DFT results

Crystal  Space group  System  Method  Remark  Calculated VBM–CBM gap [eV]  measured
In₄Ga₂P₅As  #156  -  r²SCANh  -  1.02  -
K₃Bi₂ScS₆  #164  -  r²SCAN+rVV10  -  2.02  -
YF₃  #194  using the PuF₃ cell parameters  HSE06  -  9.31  -
Sr₄CeHfO₈  #10  -  HSE06  -  4.34  -
RbCuSiS₃  #12  -  r²SCAN+rVV10  -  1.97  -
tetragonal PbTiO₃  -  +2% [100] uniaxial strain  evGW0@r²SCAN  -  3.93  -
RbNbSi3O9  P-6c2  -  r²SCAN  -  4.01  -
BaMn₂F₆  #162  using the PbMn₂F₆ cell parameters  HSE06  doubtful: two programs disagree under PBEsol  4.62  -
Na4BaHg3F12  Im-3  -  HSE06  -  4.05  -
K₃NbSe₂Te₂  #42  (110) surface, 12.1 Å thick film  HISS  -  2.42  -
FeGe₂  #12  -  r²SCAN  -  0.00  FeGe2 (I4/mcm): band gap 0 eV (metallic, no gap)
ordered BeS₀.₅Se₀.₅  #115  -  r²SCAN0  -  4.39  -
Na₃LuSi₂O₇  #176  -  HSE06  -  5.68  -
Mg₂SbN₃  #15  -  r²SCAN  -  1.87  -
CuFeO3  P2/m  -  r²SCAN+U  -  0.38  -
K2HfBr6  Fm-3m  -  HSE06  -  4.21  -
Ra2GeO4  Cmce  -  r²SCAN  -  3.89  -
thiourea (CH4N2S) phase VI  Pnma  at 1.5 GPa  HISS  -  4.75  -
SrCa₂In₃Bi₆  #12  -  HSE06  -  0.00  -
Ba₂MnCrO₆  #12  -  HSE06  -  2.37  -
YMn₂Hg  #160  -  PBEsol+DMFT  -  0.00  -
MgBe₃Te₄  #31  -  HSEsol  -  2.93  -
YInTe₂  #166  -  HSEsol  -  0.14  -
Ta4IrAg3Al4  Amm2  at 10 GPa  LDA  -  0.00  -